DFT results

## K4P3H7 (R3)
r2SCAN results
atomic volume: 22.4 Å³ per atom

## HfSiC$_2$ (R3m, #160), (0001)-plane biaxial strain: -0.5%
LDA results
atomic volume: 12.6 Å³ per atom

## NaGdHg$_2$O$_4$ (C2/c, #15)
r2SCAN results
atomic volume: 16.6 Å³ per atom

## zinc-blende BP (F-43m, #216)
PBE results
atomic volume: 11.7 Å³ per atom
experiment: volume 11.68 Å³/atom (diffraction)

## InN, (0001)-plane biaxial strain: +1.5%
PBE results
atomic volume: 16.6 Å³ per atom
experiment: unstrained InN (P63mc): volume 15.39 Å³/atom (diffraction)

## EuClF (P-62m)
r2SCAN results
atomic volume: 19.0 Å³ per atom

## rock-salt TiC (Fm-3m, #225)
WC results
atomic volume: 9.9 Å³ per atom
experiment: volume 10.13 Å³/atom (diffraction)

## AuSbS$_2$ (P3m1, #156)
PBE+D3(BJ) results
atomic volume: 25.5 Å³ per atom